First-principles data

r²SCAN gives Si3C (space group P-3m1) (remark: without LO-TO splitting) a highest-frequency Γ mode without LO–TO splitting of 737 cm^-1. rVV10 gives Sn3CdO4 (space group Amm2) (remark: without LO-TO splitting) a highest-frequency Γ mode without LO–TO splitting of 468 cm^-1. PBEsol predicts that Ga3Al2AsSb4 (space group Imm2) (under uniaxial strain of +1.5% in the [010] direction, other dimensions fixed) (remark: without LO-TO splitting) has a highest-frequency Γ mode without LO–TO splitting of 333 cm^-1. LDA gives BN (space group Fmm2) (remark: without LO-TO splitting) a highest-frequency Γ mode without LO–TO splitting of 1419 cm^-1. Experiment gives BN (hexagonal, P63/mmc) a highest zone-centre phonon of 1370 cm⁻¹ (Lorentz oscillator parameters from literature infrared data). r²SCAN gives ScAuAg (space group I4mm) (under uniaxial strain of +2% in the [110] direction, other dimensions fixed) (remark: without LO-TO splitting) a highest-frequency Γ mode without LO–TO splitting of 212 cm^-1. r²SCAN gives Ni2CuSn (space group I4/mmm) (-2% equibiaxial strain in (001)) (remark: without LO-TO splitting) a highest-frequency Γ mode without LO–TO splitting of 247 cm^-1. EAM (force field) gives Ti2WPd (space group P4/mmm) (remark: without LO-TO splitting) a highest-frequency Γ mode without LO–TO splitting of 248 cm^-1. r2SCAN+rVV10 gives ordered Hg0.75Cd0.25Se (space group Pmn21) (remark: without LO-TO splitting) a highest-frequency Γ mode without LO–TO splitting of 190 cm^-1.